Computed values

crystal	space group	system	theory	remark	result	experiment
BaAgHgF<sub>6</sub>	P1, no. 1	-	r²SCAN	-	hole mass (at 4° from [111]) 17 m_e; hole mass (at 13° from [11−1]) 42 m_e	-
Ca4BiTe2Cl	I4/mmm	-	GLLB-SC	-	calculated band gap 2.52 eV	-
Al<sub>6</sub>P<sub>5</sub>As	P-4m2, no. 115	-	r²SCAN	-	lowest optical phonon at the zone centre (negative if imaginary) 83.37 cm⁻¹; mean lattice thermal conductivity at 300 K 54.56 W/(m K); lattice thermal conductivity across the c axis at 300 K 64.26 W/(m K); lattice thermal conductivity along the c axis at 300 K 35.17 W/(m K); mean lattice thermal conductivity at 300 K with a single isotope of each element 54.56 W/(m K)	-
K<sub>2</sub>C<sub>6</sub>O<sub>4</sub>Br<sub>2</sub>·2H<sub>2</sub>O	P2<sub>1</sub>/c, no. 14	-	r2SCAN+rVV10	-	mean Bader charge (K) 0.89 e; mean Bader charge (H) 0.61 e; mean Bader charge (C) 0.57 e; mean Bader charge (O) -1.25 e; mean Bader charge (Br) -0.10 e	-
CuGaSnSe4	I-4	at 300 K	r2SCAN+rVV10	-	frequency below which heat is carried (50%) 36 cm-1; frequency below which heat is carried (90%) 62 cm-1	-
Sc<sub>2</sub>Y<sub>2</sub>GaN<sub>5</sub>	R-3m, no. 166	-	PET-OMat-S (machine-learned potential)	without LO-TO splitting	highest zone-center phonon 605 cm⁻¹	-
Ti<sub>2</sub>Cu<sub>4</sub>Zn<sub>3</sub>	P-3m1, no. 164	-	r²SCAN	-	unscreened plasma energy of free electrons 3.35 eV; least unscreened plasma energy over polarisations 3.28 eV; lowest plasmon 14.29 eV; sunlight absorbed by an opaque piece 47 %; daylight through a 10 nm film 34 %; width of hyperbolic range 0.00 eV	-
YScSe2	R-3m	-	r²SCAN	-	interband ε2 (0.5 eV) 13; interband ε2 (0.75 eV) 4.9; interband ε2 (1 eV) 3.3; interband ε2 (1.25 eV) 2.8; interband ε2 (1.5 eV) 2.5; interband ε2 (2 eV) 2.2	-
La2CoMnO6	P21/c	-	r2SCAN+U	without LO-TO splitting	highest zone-center phonon 630 cm⁻¹	highest zone-centre phonon 642 cm⁻¹ (polycrystal, 295 K, Raman)
KLiPtCl<sub>6</sub>	P312, no. 149	-	r2SCAN+rVV10 shifted to the HSE06 gap	-	refractive index at long wavelengths 1.87; electronic permittivity 3.51; refractive index at 589 nm 1.94; birefringence at long wavelengths 0.035; birefringence at 589 nm 0.049; Abbe number 15	-
ordered Mg<sub>0.5</sub>Zn<sub>0.5</sub>Al<sub>2</sub>	Pmmm, no. 47	-	r²SCAN	-	volume 16.8 Å³ per atom	-
Cs<sub>3</sub>Nb<sub>2</sub>S<sub>11</sub>	P2<sub>1</sub>/c, no. 14	-	r2SCAN+rVV10	-	shear modulus 6.3 GPa; Young's modulus 16.9 GPa; Poisson ratio 0.34; density 3.34 g/cm³; hydrostatic bulk modulus 17.4 GPa; universal anisotropy index 1.0	-
Pm-3m KZnF3(110) on Pnma LaGaO3(001), fit 2	-	-	r2SCAN+rVV10 with HSE06 band edges	-	valence offset (film less substrate) -1.69 eV; conduction offset (film less substrate) -0.821 eV	-
ordered CaPd<sub>2</sub>Ga<sub>1.5</sub>Al<sub>0.5</sub>	P-4m2, no. 115	-	r²SCAN	-	states at the Fermi level 0.49 per eV per atom	-
YbSnTeO<sub>6</sub>	P312, no. 149	-	r²SCAN	-	calculated band gap with spin-orbit coupling 0.00 eV	-
NaTlAgCl<sub>3</sub>	P2<sub>1</sub>/m, no. 11	-	r2SCAN+rVV10	-	energy above hull 50 meV/atom; cohesive energy 3.06 eV/atom; density 4.78 g/cm³; formation energy with spin-orbit coupling -1.268 eV/atom	-